According to PW91, C2 Mo1 W1 (P3̄m1, trigonal) (remark: doubtful: it includes the strain energy of another functional's geometry) has a formation energy per atom of -0.03 eV/atom.
According to r2SCAN, Co9 H2 Ni1 (P4/m, tetragonal) has a volume per atom of 9.3 Å3/atom.
At the PET-OMat-S (machine-learned potential) level, CoNi3Al4 (Im-3m) shows an enthalpy of mixing ΔH_mix from the Pm3̄m end members NiAl and CoAl of 13.13 meV/atom.
At the derived from r2SCAN+U and from harmonic phonons (PBEsol) level, Cu1 Mn2 Ni1 O6 (R3, rhombohedral) shows a C_V per unit volume at 298 K from PBEsol harmonic phonons of 3.25 MJ/(m³·K).
At the PBEsol level, wurtzite zinc monosulfide (uniaxially strained by -2% along [0001]) (remark: without LO-TO splitting) shows a highest optical phonon frequency at Γ of 347 cm^-1. Measurements on unstrained ZnS (F-43m) find a highest zone-centre phonon of 277 cm⁻¹ (Raman scattering at room temperature).
According to TPSS, potassium iododichloride (R3̄m, rhombohedral) has an electron band mass of 1.12 m₀.
According to r2SCAN+rVV10, F4 Pd1 Tl2 (P4/mmm, tetragonal) has a mass density of 7.07 g/cm3 and an E_coh of 3.52 eV/atom.
At the r2SCAN level, Hf3 Ni3 Sb4 (I4̄3d, cubic) shows a mass density of 10.76 g/cm3, a formation energy with respect to competing phases of 47 meV/atom and an E_coh of 4.93 eV/atom.
According to r2SCAN+rVV10, Ca2 Cl2 O2 (C2/m, monoclinic) has a volume per atom of 19.6 Å3/atom.
At the PBE level, the (110) surface of Cu (Fm-3m) (10.1 Å film) (remark: doubtful: it includes the strain energy of another functional's geometry) shows an E_surf of 1.49 J/m2. As measured, Cu (Fm-3m) has a mean surface energy of 1.725 J/m² (crystal-vapour).
At the WC level, O6 Re1 W1 (P4/mmm, tetragonal) shows a density of states within about 0.2 eV of the Fermi energy of 0.161 states/eV per atom.
At the r2SCAN+U fit to orders, Monte Carlo level, Ca4NiO5 (R-3m) (transition: Néel) shows a Néel point from a spin-model fit to magnetic orders of 31 K.
According to PBE+D4, B2 MgAg (remark: without LO-TO splitting) has a highest optical phonon frequency at Γ of 209 cm^-1.
According to PET-OMAD-S (machine-learned potential), YNi2B2C (I4/mmm) has a compression modulus of 191 GPa. In the lab, YNi2B2C (I4/mmm) shows a bulk modulus of 200 GPa (298 K, compression under pressure).
According to r2SCAN+U, Ca4Co4O9 (P2/m) has a net spin moment of 0.00 μB/atom.
According to r2SCAN+U, sodium ferrite (R3, rhombohedral) has a net spin moment of 0.00 μB/atom. Experimentally, NaFeO2 (R-3m) has a saturation moment per atom of 1.25 μB (in a saturating field, pulsed-field magnetization to 25 T).